Within r²SCAN, Y$_6$Ir$_5$Cu [Immm] is found to have a color coordinate L* of 75, an a* (CIELAB colour) of 7, a b* value of 16 and a CIELAB chroma C* of 17. Within r²SCAN+rVV10, Ca$_8$AuSb$_5$ [I$\bar{4}$] is found to have a C$_{11}$ of 85.6 GPa, a C$_{12}$ of 18.6 GPa, a C$_{13}$ of 20.4 GPa, a C$_{33}$ of 84.9 GPa, a C$_{44}$ of 18.0 GPa and a C$_{66}$ of 21.0 GPa. Within HSE06, Eu2BiS4 [Pnma] is found to have a calculated band gap in one spin channel of 2.44 eV. Within r²SCAN with HSE06 band edges, the interface between tantalum digermanide and diamond(001) (remark: this method failed its lab check) is found to have an n-type SBH of 4.08 eV and a p-type SBH of 1.21 eV. Y3AgZn2 [P4/mmm] was studied in HSEsol, where its density of states N(E) averaged over approximately E$_F$ ± 0.4 eV equals 0.612 states/eV per atom. C$_2$F$_4$ [P2$_1$/c] was studied in r²SCAN+rVV10, where its 2p-projected electron count per C site in the occupied bands equals 1.8, its C 2p-band center vs. VBM (occupied states) equals -6.14 eV, its 2p-projected electron count per F site in the occupied bands equals 5.2 and its F 2p-band center vs. VBM (occupied states) equals -6.73 eV. Within r²SCAN+rVV10, C$_{10}$H$_{21}$ClCuN$_3$Si [P$\bar{1}$] is found to have an effective mass of holes at 5° to the b-axis of 9.0 m0 and a hole eff. mass (24° from a) of 33 m0. Ga2RuBr8 [C2/m] was studied in r²SCAN, where its r²SCAN bandgap excluding SOC equals 1.67 eV. LiGeNbO$_5$ [Pnma] was studied in r²SCAN, where its Pugh ratio (K/G) equals 2.07, its speed of longitudinal sound waves equals 6.35 km/s, its transverse acoustic velocity equals 3.44 km/s, its v$_m$ equals 3.84 km/s, its characteristic Debye temperature Θ equals 496 K and its minimum lattice thermal conductivity equals 1.4 W/mK. TmAgTe2 [P-3m1] was studied in r²SCAN+rVV10 (remark: 4f levels left out), where its energy above hull (E$_{hull}$) equals 5 meV/atom, its ρ equals 7.99 g/cm³ and its DFT+SOC formation energy equals -1.033 eV atom⁻¹. Measurements on TmAgTe2 (trigonal, CuScS2 type, P3m1) find a density of 7.93 g/cm³ (X-ray). Within r²SCAN, Pd5CuAl6 [Cmmm] is found to have a V/N of 14.0 Å³/atom. CdSb$_2$S$_3$Br$_2$ [C2/m] was studied in r²SCAN+rVV10, where its energy above hull (E$_{hull}$) equals 6 meV/atom, its cohesion energy equals 2.98 eV atom⁻¹, its ρ equals 4.80 g/cm³ and its DFT+SOC formation energy equals -0.587 eV atom⁻¹. Li$_2$FeWO$_6$ [P1] was studied in HSE06, where its calculated bandgap energy equals 1.32 eV. Within r²SCAN+U, NaFeF$_3$ [Cmcm] is found to have a first-order pressure coefficient of the electronic gap of 34.3 meV/GPa, a calculated derivative of the band gap with respect to ln V of -2.31 eV, a logarithmic derivative of the magnetic moment with respect to volume of 0.02 and a K of 67.5 GPa. Within r²SCAN, Ba2GdPaO6 [C2/m] is found to have a Gd spin moment magnitude (with SOC) of 6.82 Bohr magnetons and a net spin magnetic moment including spin–orbit interaction of 6.97 μB per formula unit. MgZn$_2$S$_3$ [Cmc2$_1$] was studied in a hybrid's calculation of manganese's light (HSE06 ΔSCF on r²SCAN+U's structure, scaled to measurement), where its emission energy E$_{em}$ of Mn²⁺ equals 2.193 eV. Sr$_2$GaBi$_4$ [I4/mmm] was studied in r²SCAN+rVV10, where its D(E$_F$) with spin-orbit interaction equals 0.39 per eV per atom. Within r²SCAN+rVV10, the iron platinum (100)/Sb$_2$TeSe$_2$(0001) interface (remark: this method failed a lab check: work of separation) is found to have an interfacial work of separation of 1.72 J/m^2. CaCo2O4 [Pnma] was studied in r²SCAN, where its V/N equals 9.3 Å³/atom. LaAs$_2$ [P2$_1$/c] was studied in r²SCAN, where its K$_0$ equals 65 GPa. Within r²SCAN+U+rVV10, Cs$_3$KMn$_2$Cl$_8$ [P$\bar{3}$m1] is found to have an n-type DOS effective mass of 0.56 m0, an effective DOS N$_c$ (T = 300 K) of 1e+19 cm^-3, a ΔE to next CB (same spin) of 0.37 eV, a hole effective mass of 8.2 m0, a hole DOS effective mass of 12 m0 and an effective valence band density of states (300 K) of 1e+21 cm^-3. Within a dielectric-dependent hybrid+SOC, the strontium zirconate/potassium tantalate heterojunction on a (001) KTaO$_3$ substrate is found to have a valence band step from KTaO$_3$ to SrZrO$_3$ of -0.212 eV, a calculated energy gap of SrZrO$_3$ of 5.897 eV and a calculated energy gap of KTaO$_3$ of 3.775 eV. Within HSE06, Ba$_2$YAg$_5$S$_6$ [C2/m] is found to have an electronic dielectric constant of 6.02, a n of 2.45, a birefringence δ of 0.087, a normal-incidence reflectance below the band gap of 0.177 and a clamped-ion polarisability of 48.7 Å³ per formula unit. KAcCu$_2$H$_6$ [C2/c] was studied in r²SCAN, where its main component V$_{zz}$ of the EFG tensor at K equals 0.91 ×10²¹ V/m², its EFG asymmetry (K) equals 0.25, its unsigned quadrupole coupling constant (QCC) of K equals 1.32 MHz, its highest NQR transition frequency for K equals 0.667 MHz, its main component V$_{zz}$ of the EFG tensor at Ac equals -26.7 ×10²¹ V/m² and its EFG asymmetry (Ac) equals 0.30. MgAg$_3$Ga$_2$ [Cmmm] was studied in r²SCAN, where its reflectance at 450 nm equals 70 %, its reflectance at 550 nm equals 72 %, its reflectance at 633 nm equals 75 % and its reflectance at 650 nm equals 76 %. Within HSE06, NiCl$_6$F$_2$ [C2/m] is found to have a calculated bandgap energy of 0.00 eV. Within r²SCAN, BaAlAu$_2$Zn [I$\bar{4}$m2] is found to have a (ρλ)_c of 34.96 10⁻¹⁶ Ω m². SnPb$_7$Si$_4$ [P1] was studied in r²SCAN, where its V/N equals 30.6 Å³/atom. Ta$_6$NbRh [Amm2] was studied in r²SCAN, where its imaginary part of the dielectric constant due to interband transitions at 0.5 eV equals 59, its imaginary part of the dielectric constant due to interband transitions at 0.75 eV equals 44, its imaginary part of the dielectric constant due to interband transitions at 1 eV equals 39, its imaginary part of the dielectric constant due to interband transitions at 1.25 eV equals 36, its imaginary part of the dielectric constant due to interband transitions at 1.5 eV equals 35 and its imaginary part of the dielectric constant due to interband transitions at 2 eV equals 24. Within r²SCAN+rVV10 with HSE06 band edges, the AlInP$_2$(112) [zincblende (110)]/CdZnTe$_2$(100) [zincblende (110)] interface is found to have a valence band step from CdZnTe$_2$ to AlInP$_2$ of -0.26 eV and a conduction band step from CdZnTe$_2$ to AlInP$_2$ of 0.40 eV. Fe$_3$CoP$_4$ [Pm] was studied in r²SCAN+SOC, where its Co orbital magnetic moment (spin quantization axis along b) equals 0.008 Bohr magnetons. Within r²SCAN+rVV10, Na2Ca3CeSe6 [C2/m] is found to have a hole eff. mass (4° from a) of 1.4 m0, a hole eff. mass (b direction) of 1.9 m0 and a hole effective mass at 4 degrees from the direction perpendicular to the ab plane of 4.0 m0.